DFT results

At the r2SCAN level, a C dopant on a N site (site 3 of 3) in Mo3Nb2N5 (P-6m2) (sublattice concentration 1/20) shows a ΔE_sub of -0.1 eV.
According to r2SCAN, the (10-10) surface of α-Ti (P63/mmc) has a γ_surf of 2.2 J m⁻². In the lab, Ti (P63/mmc) shows a mean surface energy of 1.7 J/m².
According to r2SCAN, Sr2Al2GeO7 (P21) has a stiffness coefficient c11 of 155 GPa, a stiffness coefficient c12 of 58.1 GPa, a stiffness coefficient c13 of 57.4 GPa, a stiffness coefficient c22 of 186 GPa, a stiffness coefficient c23 of 74.5 GPa and a stiffness coefficient c33 of 184 GPa.
According to DSH, C2H5NO2 (P1) (at p = 4 GPa) has a calculated minimum vertical band gap of 9.365 eV.
At the HSEsol level, SnIn4Se8 (R3m) shows a high-frequency dielectric constant of 8.23, a min ω_opt(Γ) of 32 1/cm and a highest zone-centre vibrational frequency including the LO shift of 238 1/cm.
According to r2SCAN, Ga2MnSc (Cmcm) has an absorption cross section per particle volume (C_abs/V) for a small sphere immersed in water, 400 to 700 nm of 15 μm²/μm³ and an absorption cross section per particle volume (C_abs/V) for a small sphere immersed in water, 700 to 1350 nm of 4.7 μm²/μm³.
At the WC level, MnAl (P4/mmm) (remark: not the ground state) shows a magnetization M of 0.0 μ_B/atom.
At the r2SCAN level, Ni2Al2Si (Pmmn) shows a mean Bader charge on nickel atoms of -1.86 e, a mean Bader charge on aluminum atoms of 1.91 e and a mean Bader charge on silicon atoms of -0.11 e.
According to r2SCAN+U, the (100) surface of Zn2VO(PO4)2 (I4cm) (ending in half a plane of VO over O) has a γ_surf of 0.6 J m⁻².
At the r2SCAN with HSE06 band edges level, interstitial H in CsK2Ho(PO4)2 (P-3m1) (in the growth that favours it most) shows a formation energy in the +1 charge state with the Fermi level at the valence band maximum of -2.07 eV, a formation energy in the 0 charge state with the Fermi level at the valence band maximum of 3.28 eV and a formation energy in the -1 charge state with the Fermi level at the valence band maximum of 7.29 eV.
According to HSE06, Hf2PrLiN4 (Cmcm) (remark: 4f levels left out) has a calculated direct gap Eg^dir of 1.12 eV, a calculated SOC-corrected band gap of 0.79 eV and a calculated Eg^dir (with SOC) of 1.11 eV.
At the r2SCAN+rVV10 level, NpCu2Ra2Se5 (C2/m) shows a valence-band separation Ev1 − Ev2 within the VBM spin channel of 0.03 eV.
At the LDA level, wurtzite ZnS (-1.2% strain applied along the [11-20] axis) shows an atomic volume of 19 Å3/atom. Experimentally, unstrained ZnS (P63mc) has a volume of 19.81 Å³/atom (diffraction).
At the r2SCAN+rVV10 with HSE06 band edges level, AlB2-type YSi2(10-10)/SiC(110) (F-43m) (remark: this method failed a lab check: a barrier's change between two metals on one substrate) shows an electron injection barrier of 0.552 eV and a hole injection barrier of 1.67 eV.
According to r2SCAN+rVV10, K2SeCl4 (I4/mmm) has a dNN(Se–Cl) of 2.46 Å and a dNN(K–Cl) of 3.21 Å.
According to r2SCAN with HSE06 band edges, a Bi self-interstitial in BiY3O7 (P-1) (in equilibrium with the host's decomposition products) (remark: further charges may be stable) has a formation energy in the +3 charge state with the Fermi level at the valence band maximum of 0.53 eV, a formation energy in the +2 charge state with the Fermi level at the valence band maximum of 1.89 eV and a formation energy in the +1 charge state with the Fermi level at the valence band maximum of 3.23 eV.